Simulation summary

Formula, Symmetry, System, Functional, Bulk modulus K [GPa], observed
L10 NiCu, "P4/mmm, #123", -, r²SCAN, 198, -
Sn2Ni2Ac, "P21/m, #11", -, r²SCAN, 94, -
TaTiKO5, "P21/m, #11", -, r²SCAN, 70, -
rutile osmium dioxide, -, -, PET-OMAD-S (machine-learned potential), 289, -
MnAsO4·H2O, "C2/c, #15", -, r2SCAN+U, 63, -
AlNi4La, "Cmmm, #65", -, r²SCAN, 135, "AlNi4La (alloy, P6/mmm): bulk modulus = 129.2 GPa (0 K, resonant ultrasound)"
Ca3La3CdPb, R-3m, -, GGA-PBEsol, 33, -
CoCaSi, "P4/nmm, #129", -, r²SCAN, 45, -
L21 Zn2AuAg, -, -, r²SCAN, 124, -
AlCuAg, "F-43m, #216", -, PET-OMat-S (machine-learned potential), 86, -
Ru2Mg, "Fd-3m, #227", -, GGA-PBEsol, 180, -
9R lithium, "R-3m, #166", -, PET-MAD-S 1.6 (machine-learned potential), 13, "Li (phase not stated): bulk modulus = 12 GPa (195 K, cubic, from single-crystal elastic constants)"
Ga3AlP4, "P-43m, #215", -, GGA-PBEsol, 85, -
SnGaSrH, "P3m1, #156", -0.8% biaxial strain in the (0001) plane, GGA-PBEsol, 47, -
NbMo2CN2, "P3m1, #156", -, PET-OMat-S (machine-learned potential), 330, -
BAlPSb, "P3m1, #156", -, GGA-PBEsol, 91, -
V5B4S4, "P2/m, #10", -, GGA-PBE, 146, -
Rh, Fm-3m, -, GGA-PBEsol, 297, "bulk modulus = 270.4 GPa (298 K, isothermal)"
CdZnTe2, "P-4m2, #115", -, PET-OMAD-S (machine-learned potential), 42, -
lanthanum oxytelluride (La2O2Te), "I4/mmm, #139", -, r²SCAN, 72, -
Pt5MnP, "P4/mmm, #123", -, r²SCAN, 227, -
Al2CoNiO6, "R3, #146", -, r2SCAN+U, 228, -
Ta3Ru2W, P4/mmm, -, GGA-PBEsol, 269, -
tetragonal zirconium dihydride, -, -, GGA-PBE, 133, "bulk modulus = 119 GPa (body-centred tetragonal, powder, synchrotron X-ray diffraction in diamond anvil cell)"